crystal & space group & case & experimental value & method & remark & highest phonon wavenumber at q = 0 (without LO–TO splitting) [cm⁻¹] \\
\hline
TeSe & P3$_2$21, No. 154 & - & - & r2SCAN+D4 & without LO-TO splitting & 186 \\
HgBe$_2$S$_3$ & P3m1, No. 156 & - & - & PBEsol & without LO-TO splitting & 628 \\
TiSiC$_2$ & R3m, No. 160 & - & - & PBEsol & without LO-TO splitting & 755 \\
TlSe-type thallium monosulfide & - & - & - & r2SCAN+rVV10 & without LO-TO splitting & 304 \\
Y3GaN4 & P-4m2 & - & - & PET-OMAD-S (machine-learned potential) & without LO-TO splitting & 600 \\
β-yttrium pyrosilicate & C2/m, No. 12 & - & - & PBEsol & without LO-TO splitting & 1067 \\
D022 titanium trialuminide & - & uniaxial strain ∥ [001]: +0.8% & - & PET-MAD-S 1.6 (machine-learned potential) & without LO-TO splitting & 346 \\
WGeSi & I4mm, No. 107 & - & - & r2SCAN & without LO-TO splitting & 374 \\
delafossite copper gallium oxide & R-3m, No. 166 & at p = 2.5 GPa & CuGaO2 (rhombohedral delafossite, R-3m) at ambient pressure: highest zone-centre phonon 729 cm⁻¹ (Raman spectroscopy) & PBEsol & without LO-TO splitting & 718 \\
TlICl$_2$ & R-3m, No. 166 & - & - & r2SCAN+rVV10 & without LO-TO splitting & 264 \\
Y$_3$PbC & Pm-3m, No. 221 & - & - & PBEsol & without LO-TO splitting & 417 \\
HfNiGe & F-43m & - & - & WC & without LO-TO splitting & 249 \\